DFT results

We ran DFT-LDA on TiP (P63/mmc) and found that its near-Fermi-level density of states (DOS, window half-width ≈ 0.2 eV) is 0.347 states/eV per atom.
We ran DFT-LDA on Ru1 Ta1 V1 W1 (F-43m) and found that its near-Fermi-level density of states (DOS, window half-width ≈ 0.2 eV) is 0.619 states/eV per atom and its mean carrier speed at the Fermi energy is 3.049 10⁵ m/s.
We ran DFT (PBEsol) on Fe3In2 (R-3m) and found that its near-Fermi-level density of states (DOS, window half-width ≈ 0.2 eV) is 0.973 states/eV per atom, its spin polarization near the Fermi level is -51.02 % and its maximum local spin moment is 2.173 Bohr magnetons.
Measurements on Ir (Fm-3m) find a shear modulus of 210 GPa (fcc, 293 K), a Young's modulus of 517 GPa (fcc, 293 K, static), a C11 of 580 GPa (single crystal, 300 K) and a C12 of 242 GPa (single crystal, 300 K). When fcc Ir is calculated with DFT (PBEsol), the near-Fermi-level density of states (DOS, window half-width ≈ 0.2 eV) is 0.890 states/eV per atom, the mean carrier speed at the Fermi energy is 8.065 10⁵ m/s, the modulus of rigidity (Hill average) is 245.2 GPa, the modulus of elasticity (Hill average) is 608.5 GPa, the elastic stiffness coefficient c11 is 650.4 GPa and the elastic stiffness coefficient c12 is 262.0 GPa.
We ran revPBE on WNbC2 (Pmm2) (on the lattice of WVC2) and found that its near-Fermi-level density of states (DOS, window half-width ≈ 0.2 eV) is 0.524 states/eV per atom and its mean carrier speed at the Fermi energy is 4.178 10⁵ m/s.
When α-Zr is calculated with WC, the near-Fermi-level density of states (DOS, window half-width ≈ 0.2 eV) is 1.033 states/eV per atom and the mean carrier speed at the Fermi energy is 3.238 10⁵ m/s.
When C3 Hf1 Zr2 (I4/mmm) is calculated with DFT (PBEsol), the near-Fermi-level density of states (DOS, window half-width ≈ 0.2 eV) is 0.142 states/eV per atom, the isotropically averaged Drude plasma energy is 3.047 eV, the intraband plasma energy for polarisation parallel to the basal plane is 3.041 eV, the intraband plasma energy for polarisation parallel to the c axis is 3.060 eV, the directionally averaged resistivity–mean free path product is 33.78 10⁻¹⁶ Ω m² and the bulk resistivity × MFP, basal plane is 33.98 10⁻¹⁶ Ω m².
We ran DFT (PBEsol) on C2 Ta1 Ti1 (P4/mmm) and found that its near-Fermi-level density of states (DOS, window half-width ≈ 0.2 eV) is 0.294 states/eV per atom, its mean carrier speed at the Fermi energy is 6.894 10⁵ m/s, its isotropically averaged Drude plasma energy is 6.289 eV, its intraband plasma energy for polarisation parallel to the basal plane is 6.292 eV, its intraband plasma energy for polarisation parallel to the c axis is 6.283 eV and its directionally averaged resistivity–mean free path product is 9.279 10⁻¹⁶ Ω m².
We ran DFT (r2SCAN) on Hf3 Mo1 N4 (P-6m2) (cell parameters taken from Hf3ZrN4) and found that its near-Fermi-level density of states (DOS, window half-width ≈ 0.2 eV) is 0.553 states/eV per atom.
When Fe1 La2 O6 Ti1 (Fm-3m) is calculated with DFT-LDA, the near-Fermi-level density of states (DOS, window half-width ≈ 0.2 eV) is 0.355 states/eV per atom, the spin polarization near the Fermi level is -57.55 % and the maximum local spin moment is 3.398 Bohr magnetons.
We ran LAK on As2 Ca1 Pd2 (I4/mmm) and found that its near-Fermi-level density of states (DOS, window half-width ≈ 0.2 eV) is 0.356 states/eV per atom.
We ran DFT (PBEsol) on Ag1 Au1 Sn1 (I4/mmm) and found that its near-Fermi-level density of states (DOS, window half-width ≈ 0.2 eV) is 0.349 states/eV per atom, its modulus of rigidity (Hill average) is 24.77 GPa, its modulus of elasticity (Hill average) is 68.61 GPa, its elastic stiffness coefficient c11 is 117.8 GPa, its elastic stiffness coefficient c12 is 94.10 GPa and its elastic stiffness coefficient c13 is 84.79 GPa.
We ran DFT (r2SCAN) on a free-standing 2D crystal of I1 P1 W1 (biaxial in-plane strain ε = +1.5%) (remark: doubtful) and found that its near-Fermi-level density of states (DOS, window half-width ≈ 0.2 eV) is 0.422 states/eV per atom.
When Al1 N2 W1 (P3m1) is calculated with r2SCAN+SOC, the near-Fermi-level density of states (DOS, window half-width ≈ 0.2 eV) is 0.640 states/eV per atom and the mean carrier speed at the Fermi energy is 2.371 10⁵ m/s.
We ran rev-vdW-DF2 on VTa2C3 (P-3m1) and found that its near-Fermi-level density of states (DOS, window half-width ≈ 0.2 eV) is 0.420 states/eV per atom.
When Al1 Cl6 Na2 Tl1 (P4/mmm) is calculated with DFT-LDA, the near-Fermi-level density of states (DOS, window half-width ≈ 0.2 eV) is 0.081 states/eV per atom.
When B1 Ni1 (Cmcm) (under 6 GPa) is calculated with DFT-LDA, the near-Fermi-level density of states (DOS, window half-width ≈ 0.2 eV) is 0.266 states/eV per atom and the mean carrier speed at the Fermi energy is 4.993 10⁵ m/s.
We ran DFT-LDA on C1 Hf2 N1 (P4/mmm) (under 8 GPa) and found that its near-Fermi-level density of states (DOS, window half-width ≈ 0.2 eV) is 0.217 states/eV per atom and its mean carrier speed at the Fermi energy is 9.036 10⁵ m/s.
When A15 Nb3Ge (Pm-3n) (+1% (110) biaxial strain) is calculated with RPBE, the near-Fermi-level density of states (DOS, window half-width ≈ 0.2 eV) is 1.292 states/eV per atom.
When unstrained TiN (Fm-3m) is measured, the plasma energy is 7 eV. We ran RPBE on rock-salt TiN (Fm-3m) (uniaxially strained by +2.4% along [111]) and found that its near-Fermi-level density of states (DOS, window half-width ≈ 0.2 eV) is 0.413 states/eV per atom, its mean carrier speed at the Fermi energy is 7.122 10⁵ m/s, its isotropically averaged Drude plasma energy is 7.780 eV, its intraband plasma energy for polarisation parallel to the basal plane is 7.886 eV, its intraband plasma energy for polarisation parallel to the c axis is 7.564 eV and its directionally averaged resistivity–mean free path product is 5.991 10⁻¹⁶ Ω m².
In the lab, TaC (Fm-3m) shows a plasma energy of 7.9 eV (fit to optical phase data). When rock-salt TaC is calculated with DFT-LDA, the near-Fermi-level density of states (DOS, window half-width ≈ 0.2 eV) is 0.317 states/eV per atom, the mean carrier speed at the Fermi energy is 9.516 10⁵ m/s, the isotropically averaged Drude plasma energy is 8.245 eV and the directionally averaged resistivity–mean free path product is 6.964 10⁻¹⁶ Ω m².
We ran PBE+SOC on rock-salt HfC (under 16 GPa) and found that its near-Fermi-level density of states (DOS, window half-width ≈ 0.2 eV) is 0.129 states/eV per atom.
When half-Heusler LiInSn (F-43m) is calculated with DFT (r2SCAN), the near-Fermi-level density of states (DOS, window half-width ≈ 0.2 eV) is 0.028 states/eV per atom.
As measured, unstrained Pd (Fm-3m) has a plasma energy of 5.5 eV, a plasma energy of 6.5 eV (crystalline, Drude fit) and a plasma energy of 6.5 eV (crystalline, Drude range up to 0.16 eV, damping 0.16 eV, optical). We ran DFT (r2SCAN) on Pd (Fm-3m) (+0.75% biaxial strain in the (001) plane) and found that its near-Fermi-level density of states (DOS, window half-width ≈ 0.2 eV) is 2.058 states/eV per atom, its mean carrier speed at the Fermi energy is 2.917 10⁵ m/s, its isotropically averaged Drude plasma energy is 7.270 eV, its intraband plasma energy for polarisation parallel to the basal plane is 7.273 eV, its intraband plasma energy for polarisation parallel to the c axis is 7.264 eV and its directionally averaged resistivity–mean free path product is 4.457 10⁻¹⁶ Ω m².
We ran PBE+U on Cu3AsP2Cl2 (Fmm2) (at 1.5 GPa) and found that its near-Fermi-level density of states (DOS, window half-width ≈ 0.2 eV) is 0.338 states/eV per atom.
We ran DFT (r2SCAN) on RhNiAl2 (P4/mmm) and found that its near-Fermi-level density of states (DOS, window half-width ≈ 0.2 eV) is 0.402 states/eV per atom and its mean carrier speed at the Fermi energy is 4.746 10⁵ m/s.
When Bi1 Mg1 Pd1 (F-43m) is calculated with DFT-LDA, the near-Fermi-level density of states (DOS, window half-width ≈ 0.2 eV) is 0.370 states/eV per atom and the mean carrier speed at the Fermi energy is 8.665 10⁵ m/s.
We ran DFT-LDA on gamma-MgAgSb and found that its near-Fermi-level density of states (DOS, window half-width ≈ 0.2 eV) is 0.158 states/eV per atom and its mean carrier speed at the Fermi energy is 7.249 10⁵ m/s.
We ran PBEsol+D3 on rhombohedral Sb (R-3m) (at 2 GPa) (remark: doubtful) and found that its near-Fermi-level density of states (DOS, window half-width ≈ 0.2 eV) is 0.116 states/eV per atom.
We ran DFT (PBEsol) on a free-standing 2D crystal of S2 V1 and found that its near-Fermi-level density of states (DOS, window half-width ≈ 0.2 eV) is 0.466 states/eV per atom, its spin polarization near the Fermi level is -12.88 % and its maximum local spin moment is 0.960 Bohr magnetons.
We ran DFT (PBE) on Ca1 P2 Ru2 (I4/mmm) and found that its near-Fermi-level density of states (DOS, window half-width ≈ 0.2 eV) is 0.284 states/eV per atom.
In the lab, NbN (Fm-3m) shows a plasma energy of 8.89 eV (film, Drude-Lorentz fit to a published dielectric function) and a plasma energy of 7.17 eV (film, 295 K, Drude-Lorentz fit to published optical spectra). We ran DFT (r2SCAN) on δ′-NbN (under 8 GPa) and found that its near-Fermi-level density of states (DOS, window half-width ≈ 0.2 eV) is 0.169 states/eV per atom, its mean carrier speed at the Fermi energy is 4.750 10⁵ m/s, its isotropically averaged Drude plasma energy is 3.198 eV, its intraband plasma energy for polarisation parallel to the basal plane is 3.002 eV, its intraband plasma energy for polarisation parallel to the c axis is 3.558 eV and its directionally averaged resistivity–mean free path product is 24.33 10⁻¹⁶ Ω m².